tetragonal Ge1 Mn4 Nb2 Si1 (space group No. 123) by hybrid DFT (HSE06) -> computed energy band gap 0.00 eV
orthorhombic Ir1 O4 Ta1 (space group No. 65) by DFT (r2SCAN) -> E_f -2.02 eV per atom
trigonal Lu2 O2 Te1 (space group No. 164) by r2SCAN+D3(BJ) (remark: doubtful: it includes the strain energy of another functional's geometry) -> E_f -3.13 eV per atom
cubic Al12 W1 (space group No. 204), Sr dopant on a W site (Sr_{W}), site fraction 1/4 by DFT (r2SCAN) -> average DOS within approximately ±0.4 eV of the Fermi level 0.351 states/eV per atom
tetragonal Au1 La2 Pt3 Sn4 (space group No. 115) by DFT (r2SCAN) -> average volume per atom 23.1 Å³ per atom
RhBr3 (space group C2/m), sheet, 1 layer by DFT (LDA) -> surface electron affinity 4.69 eV
monoclinic Cr1 H1 La1 O5 (space group No. 14), temperature: 300 K by DFT (r2SCAN) -> third- to second-order force ratio F_3/F_2 in percent at classical thermal displacements 16
orthorhombic Hg1 Mg2 S3 (space group No. 43), antisite Hg on the S sublattice (Hg_{S}), Wyckoff site 16b, x = 0.01, y = 0.42, z = 0.88 by r2SCAN with HSE06 band edges -> (0/2-) charge transition level above the VBM 2.56 eV, (0/2-) charge transition level below the CBM 0.18 eV
triclinic Co2 Mn1 O24 P6 Ti3 (space group No. 1) by r2SCAN+U -> Bader partial charge averaged over Co sites 1.52 e, Bader partial charge averaged over Mn sites 1.63 e, Bader partial charge averaged over Ti sites 2.48 e, Bader partial charge averaged over P sites 3.90 e, Bader partial charge averaged over O sites -1.48 e
triclinic Lu11 O24 Y5 (space group No. 1) by DFT (r2SCAN) -> non-SOC r2SCAN band gap 4.21 eV
amorphous ZnO-GeO₂-SnO₂ (29 mol% GeO₂ and 25 mol% SnO₂, balance ZnO) by r2SCAN+rVV10 (remark: a learned potential made the glass; this method failed its lab check; its conductivities tend to be low) -> Allen-Feldman thermal conductivity at 300 K 0.751 W/m·K, thermal diffusivity a (T = 300 K) 0.297 mm²/s
Mo5P4 (space group I4/m) by DFT (r2SCAN) -> mean imaginary dielectric constant ε₂ due to interband transitions at wavelengths of 800 to 2500 nm 23
cubic Cd7 Mg1 Te8 (space group No. 216), antisite Cd on the Te sublattice (Cd_{Te}), 16e Wyckoff site, (x, y, z) = (0.62, 0.62, 0.62) by r2SCAN+rVV10 with HSE06 band edges -> number of unpaired electrons in the +2 charge state 0.00, number of unpaired electrons in the +1 charge state 1, number of unpaired electrons in the 0 charge state 0.00, number of unpaired electrons in the -1 charge state 1
MgZn2-type YbMg₂ by DFT (r2SCAN) -> computed fundamental gap including spin–orbit effects 0.00 eV
cubic Mg1 N4 Ti3 (space group No. 221), spin-orbit: if heavy by linear response in r2SCAN -> electron-phonon coupling strength 0.50
hexagonal H6 In1 N1 O6 P2 (space group No. 186), free carriers (electrons) by HSE06+SOC -> S at carrier concentration 1e+18 cm⁻³ and T = 600 K -560 μV K⁻¹, S at carrier concentration 1e+19 cm⁻³ and T = 600 K -363 μV K⁻¹, S at carrier concentration 1e+20 cm⁻³ and T = 600 K -182 μV K⁻¹, S at carrier concentration 1e+21 cm⁻³ and T = 600 K -49 μV K⁻¹
rhombohedral Ba1 La2 Ru1 (space group No. 160) by vdW-DF-cx (remark: doubtful) -> average electron speed at the Fermi level 2.549 10⁵ m/s
orthorhombic zirconium cobalt (space group No. 62) by DFT (r2SCAN) (remark: metallic, and in good metals electrons carry most of the heat) -> Pugh's ductility index (B/G) 2.65, longitudinal speed of sound 4.89 km/s, speed of sound (transverse waves) 2.45 km/s, average sound velocity 2.75 km/s, Debye temperature 323 K, κ_min 0.85 W/m·K [measured: ZrCo (Pm-3m): Debye temperature 347 K (polycrystal, from elastic constants, from ultrasonic elastic moduli at 3 K)]
tetragonal Au3 Ga4 La2 Mg1 (space group No. 115) by DFT (r2SCAN) -> Bader partial charge averaged over La sites 1.59 e, Bader partial charge averaged over Mg sites 1.49 e, Bader partial charge averaged over Au sites -1.37 e, Bader partial charge averaged over Ga sites -0.14 e
tetragonal Cr5 Ge3 (space group No. 140) by DFT (r2SCAN) -> pressure derivative of the highest mode frequency 5.4 cm-1/GPa, −∂ln ν/∂ln V for the topmost phonon mode 1.59, min. Grüneisen γ (modes ≥ 50 cm-1) 0.7, modulus of volume elasticity 81 GPa
orthorhombic Ba1 Zn2 (space group No. 74) by HLE17 -> average DOS within approximately ±0.4 eV of the Fermi level 0.716 states/eV per atom
orthorhombic CsS (101)/cubic InAs (110) heterojunction, fit 2 by r2SCAN+rVV10 with HSE06 band edges -> VBM of CsS relative to InAs 0.742 eV, CBM of CsS relative to InAs 3.15 eV
orthorhombic Co1 Cu1 Hf1 Rh1 (space group No. 47) by DFT (r2SCAN) -> shear modulus of elasticity 91.4 GPa, elastic modulus (E) 236 GPa, lateral contraction ratio ν 0.29, crystallographic density D_x 12.1 g cm⁻³, bulk modulus −V(∂P/∂V) 185 GPa, universal elastic anisotropy index 0.70
orthorhombic La2 Mn1 O2 Se2 (space group No. 36) by DFT (r2SCAN) (remark: without LO-TO splitting) -> highest phonon wavenumber at q = 0 (without LO–TO splitting) 544 cm⁻¹
orthorhombic Mn2 S4 Sn1 (space group No. 65), shear strain of +0.75% between the [010] and [100] directions by rev-vdW-DF2+SOC (remark: doubtful: the gap is so narrow that the bands may be crossed or inverted) -> computed energy band gap 0.10 eV
tetragonal C4 Ca1 Se4 (space group No. 141) by r2SCAN+D3(BJ) (remark: doubtful) -> ⟨ε_∞⟩ 6.936, static refractive index n(0) averaged over directions 2.634
monoclinic Pu1 Te3 Tl2 (space group No. 12) by r2SCAN+rVV10 -> N(E_F) 0.61 per eV per atom
tetragonal In3 La12 Sc1 (space group No. 123) by DFT (r2SCAN) -> d ln M/d ln V 8.76, bulk modulus −V(∂P/∂V) 33.9 GPa
trigonal Ba1 Mg1 O2 (space group No. 152) by hybrid DFT (HSE06) -> computed direct band gap 4.88 eV, computed fundamental gap including spin–orbit effects 4.75 eV, crystallographic density D_x 4.76 g cm⁻³, E_compound − E_competing phases 43 meV atom⁻¹
triclinic dimagnesium diborate (space group No. 2) by hybrid DFT (HSE06) -> computed energy band gap 7.21 eV
orthorhombic Mg1 O3 Zn2 (space group No. 71), hole carriers by r2SCAN+SOC -> S at carrier concentration 1e+18 cm⁻³ and T = 900 K 860 μV K⁻¹, S at carrier concentration 1e+19 cm⁻³ and T = 900 K 662 μV K⁻¹, S at carrier concentration 1e+20 cm⁻³ and T = 900 K 464 μV K⁻¹, S at carrier concentration 1e+21 cm⁻³ and T = 900 K 271 μV K⁻¹
tetragonal As1 Ca4 Cl1 S1 Se1 (space group No. 119) by DFT (r2SCAN) -> static ε_r 12.0